First-principles data

Task: estimate the LDA result for Cs2GeCl6 (Fm-3m).
Answer: TDDFT absorption depth at 30.4 nm 139.5 nm, TDDFT absorption depth at 58.4 nm 10.2 nm, TDDFT reflectance at 30.4 nm 0.39 %, TDDFT reflectance at 58.4 nm 12.6 % and attenuation length at λ = 30.4 nm normalized to its value at λ = 58.4 nm 13.7

Q: What does optB88-vdW give for rhombohedral HfSiC2 (R3m) (remark: doubtful: the cell is unstable against strain in DFT)?
A: The elastic stiffness c44 is 6.74 GPa and the VRH Poisson's ratio is 0.385.

Q: What does r²SCAN give for orthorhombic Ni2Cu5Zn4 (Immm)?
A: The net magnetization is 0.00 μ_B/atom.

Task: estimate the r²SCAN result for TlSeH (I4/m).
Answer: crystallographic density D_x 6.76 g/cm^3, E_compound − E_competing phases 21 meV per atom and cohesion energy 2.55 eV/atom

Task: estimate the HSE06 result for cubic rubidium calcium fluoride (RbCaF3) (Pm-3m).
Answer: ΔE_f -3.57 eV/atom

Q: What does r²SCAN give for monoclinic K5Sb4 (C2/m)?
A: The ΔE_f is -0.59 eV/atom.

Task: estimate the r²SCAN+rVV10 result for tetragonal RbTaNiAs2 (I-4m2).
Answer: net magnetization 0.00 μ_B/atom

Task: estimate the PET-OMat-S (machine-learned potential) result for D022 titanium trialuminide (at 6 GPa).
Answer: V/N 15.0 Å³/atom

Experiment gives Pb (Fm-3m) a Poisson's ratio of 0.44 (polycrystal, 295 K), a longitudinal speed of sound of 2050 m/s and a transverse speed of sound of 0.69 km/s (298 K).
Q: What does PBEsol give for hcp lead?
A: The elastic stiffness c13 is 33.89 GPa, the elastic stiffness c33 is 61.06 GPa, the elastic stiffness c44 is 7.52 GPa, the VRH Poisson's ratio is 0.389, the speed of sound (longitudinal, polycrystalline) is 2.317 km/s and the transverse sound velocity v_t of the polycrystalline aggregate is 0.990 km/s.

Task: estimate the PBEsol result for alpha-calcium fluoride (biaxial ε_∥ = +3%, (001) plane).
Answer: strain energy per atom 12.02 meV per atom and avg. in-plane stress (+ = tension) 5.109 GPa

Task: estimate the r²SCAN+rVV10 result for hexagonal Ta2BSe2 (P63/mmc).
Answer: crystallographic density D_x 9.51 g/cm^3, E_compound − E_competing phases 299 meV per atom, cohesion energy 6.30 eV/atom and Fermi-level density of states 0.37 per eV per atom

Task: estimate the PBE result for Li6TeS2 (Immm).
Answer: calculated smallest direct gap 2.49 eV

Task: estimate the r²SCAN result for rock-salt ZrN (Fm-3m).
Answer: density of states within about 0.2 eV of the Fermi energy 0.326 states/eV per atom and average Fermi velocity 10.41 10⁵ m/s

Q: What does PET-OMat-S+D3(BJ) (machine-learned potential) give for tetragonal Ga2AlBN4 (P-42m) (biaxial ε_∥ = +0.75%, (001) plane)?
A: The strain energy per atom is 1.188 meV per atom and the avg. in-plane stress (+ = tension) is 2.614 GPa.

Task: estimate the r²SCAN result for low-temperature LaIr2Si2.
Answer: density of states within about 0.2 eV of the Fermi energy 0.327 states/eV per atom, polarization-averaged intraband plasma energy 4.142 eV, ab-plane unscreened plasma frequency 3.344 eV, c-axis Drude plasma frequency 5.396 eV, mean ρ_0 × λ over crystal directions 18.76 10⁻¹⁶ Ω m² and (ρλ)_ab 27.16 10⁻¹⁶ Ω m²

Task: estimate the LDA result for rhombohedral Be4AlC3 (R-3m).
Answer: TDDFT absorption depth at 30.4 nm 57.0 nm, TDDFT absorption depth at 58.4 nm 10.8 nm, TDDFT reflectance at 30.4 nm 0.91 % and TDDFT reflectance at 58.4 nm 30.9 %